First-principles data

Calculations on In2 La2 Te1 in P6₃/mmc, no. 194 with r²SCAN+rVV10 yield an atomic volume of 32.0 Å^3/atom. Calculations on RbSb2F11 in P-1 with r2SCAN yield an atomic volume of 15.4 Å^3/atom. Calculations on Ca1 N6 Sr2 in C2/m, no. 12 with PBE yield an atomic volume of 14.6 Å^3/atom. Experiment gives IrSi (Pnma) a volume of 13.99 Å³/atom (diffraction). Calculations on MnP-type IrSi in Pnma with r2SCAN yield an atomic volume of 14.2 Å^3/atom.